First-principles data

Within r2SCAN, CsAu2As (Fd-3m) is found to have a V/N of 42 Å3/atom. As measured, SrAg2Si2 (I4/mmm) has a volume of 20.11 Å³/atom (diffraction). Within rev-vdW-DF2, SrAg₂Si₂ (I4/mmm) is found to have a V/N of 20 Å3/atom. Within PBEsol, NaTlO₂ (R3̄m) (P = 1.5 GPa) is found to have a V/N of 13 Å3/atom. Be₅(BF₄)₂F₈ (C2) was studied in r2SCAN, where its V/N equals 11 Å3/atom. TiV4B4P3 (P-6m2) was studied in r²SCAN+rVV10, where its V/N equals 11 Å3/atom. Experimentally, Bi2MoO6 (Pca21) has a volume of 13.64 Å³/atom (diffraction). Bi2MoO6 (Cmce) was studied in r2SCAN, where its V/N equals 13 Å3/atom. B₂AsN (P4̄m2) was studied in GFN1-xTB (tight binding), where its V/N equals 10 Å3/atom. Within r2SCAN, CaPbS₂ (R3̄m) is found to have a V/N of 25 Å3/atom. Within PBEsol+D3(BJ), Cd₂SeTe (P4̄m2) is found to have a V/N of 30 Å3/atom. Within HSE06, LuZn₃GaO₆ (R3m) is found to have a V/N of 12 Å3/atom. As measured, ZrMo2O8 (C2/c) has a volume of 13.00 Å³/atom (diffraction). Within r²SCAN+rVV10, ZrMo2O8 (P-3m1) is found to have a V/N of 15 Å3/atom. Within HSE06, Ba₂PtTiO₆ (Fm3̄m) is found to have a V/N of 13 Å3/atom.